Computed values

According to r2SCAN+rVV10 with HSE06 band edges, a tetragonal YSi2(001)/orthorhombic SrHfO3(010) stack (remark: this method failed a lab check: a barrier's change between two metals on one substrate) has an electron Schottky barrier of 2.15 eV and a hole Schottky barrier of 3.59 eV. According to r2SCAN, CsYS2O8 (P-3) has an average net Bader charge per Cs atom of 0.93 e, an average net Bader charge per Y atom of 2.39 e, an average net Bader charge per S atom of 4.12 e and an average net Bader charge per O atom of -1.44 e. At the r2SCAN level, Sn2ZrO6 (Pca21) shows an average volume per atom of 12.1 Å³ per atom. According to r2SCAN shifted to the HSE06 gap, ScCa2LiSe4 (P2/m) has a principal index of refraction at λ = 589 nm with vibration direction 46° from c of 2.58, a b-axis refractive index at 589 nm of 2.66 and a principal refractive index at 589 nm (28° from a) of 2.76. According to the RPA on formation and cohesion (on r2SCAN's orbitals), CuGeAsTe (R3m) has an E_f (RPA) of -0.03 eV/atom and an E_coh (RPA) of 3.06 eV/atom. According to HSE06, S vacancy in HgBeS2 (Pna21) (site 4a at 0.11 0.16 0.6) (remark: further charges may be stable) has a (0/+2) level relative to the valence band maximum of 1.23 eV, a (0/+2) level's depth below the conduction band minimum of 1.34 eV, a (-2/0) level relative to the valence band maximum of 2.55 eV and a (-2/0) level's depth below the conduction band minimum of 0.03 eV. According to r2SCAN, SnZnAg2STe3 (Cm) (biaxial ε_∥ = +2%, (001) plane) has a strain energy of 3.273 meV per atom and an average in-plane normal stress (+ tensile, − compressive) of 0.882 GPa. According to SevenNet-l3i5 (machine-learned potential), PbPdBaSi2 (I4mm) has an enthalpy of formation of -0.37 eV/atom. At the HSE06 level, Ti2Rh2AsP (P-4m2) (on the lattice of Zr2Rh2AsP) shows a computed band-gap energy of 1.57 eV. According to HSE06 + SOC, the Si0.375Ge0.625–Si0.4375Ge0.5625 heterointerface, pseudomorphic on Si(001) has a conduction band offset E_c(second layer) − E_c(first layer) of -0.0283 eV, a valence band offset E_v(first layer) − E_v(second layer) of 0.0691 eV, a computed band gap of the first layer of 0.693 eV and a computed band gap of the second layer of 0.733 eV. At the r2SCAN level, Ir2Cs3H9 (P63/mmc) shows a Cs 5p orbital occupancy per atom of 6.0, a VBM-referenced center of mass of the occupied Cs 5p partial DOS of -8.24 eV, an Ir 5d orbital occupancy per atom of 8.1, a VBM-referenced center of mass of the occupied Ir 5d partial DOS of -1.83 eV, a H 1s orbital occupancy per atom of 1.2 and a VBM-referenced center of mass of the occupied H 1s partial DOS of -3.31 eV. At the r2SCAN level, calcite CaCO3 (R-3c) shows a formation energy relative to the convex hull of 0.0 meV per atom, a cohesion energy of 6.08 eV/atom and a density ρ of 2.71 g cm⁻³. Experimentally, it has a cohesive energy of 2849.3 kJ/mol (298.15 K, enthalpy of atomisation at 298 K) and a density of 2.7 g/cm³ (calcite (Iceland spar), 290 K). According to r2SCAN, SnRuZr (P-62m) has a B/G of 2.80, a compressional wave velocity of 5.12 km s⁻¹, a shear sound velocity of 2.52 km s⁻¹, an average sound velocity of 2.83 km s⁻¹, a T_D of 317 K and a minimal lattice thermal conductivity (k_min) of 0.80 W m-1 K-1. At the r2SCAN level, Fe6Mo2P3 (Pmmn) shows an average Bader volume of Mo of 14.0 Å³, an average Bader volume of Fe of 10.5 Å³ and an average Bader volume of P of 13.9 Å³. According to HSE06 + SOC, SnTe2S6 (C2/m) has an undoped thermopower S at 600 K with relaxation time inversely proportional to the DOS of -910 μV K⁻¹ and an undoped thermopower S at 900 K with relaxation time inversely proportional to the DOS of -592 μV K⁻¹. At the r2SCAN+rVV10 level, CrSbSe3 (Pnma) shows a magnetization M of 0.60 μB/atom. Experiment gives CrSbSe3 (Pnma) a net moment of 0.6 μB/atom (at 1.8 K, by magnetometry, on a polycrystal). According to r2SCAN+rVV10, YAgTe2 (P3m1) has a magnetization M of 0.00 μB/atom. At the PBEsol level, ordered NdP0.5Sb0.5 (P4/mmm) (remark: not the ground state; doubtful) shows a c of 6.073 angstrom and a mean Nd-site bond distance (CN = 6) of 3.030 angstrom. At the r2SCAN with HSE06 band edges level, PdSi on Si(001), with segregated Ge (remark: this method failed its lab check) shows an electron Schottky barrier of 0.61 eV and a hole Schottky barrier of 0.51 eV. At the r2SCAN level, Zn3Au2Ag2 (C2/m) shows a compression modulus of 112 GPa. At the HSE06 level, ZrAuPdAl (F-43m) shows a computed band-gap energy of 0.00 eV. According to r2SCAN, Sr2Pt3InGa4 (P-4m2) has a computed band-gap energy of 0.00 eV. According to r2SCAN, PuCeCa2N4 (P2/m) has a conduction-band effective mass along b of 5.9 m₀, a conduction-band effective mass at 8° from the normal to the (001) plane of 8.2 m₀ and a m_e* (8° from [100]) of 12 m₀. According to r2SCAN, neutral Co on the Sn site (Co_Sn) in SnCoFe2N (P4/mmm) (30-atom supercell) has a DOS near E_F (about ±0.4 eV) of 0.612 states/eV per atom, a spin polarisation near the Fermi level of -42.65 %, a M_tot per cell of 32.03 Bohr magnetons and a largest atomic spin magnetic moment of 2.438 Bohr magnetons.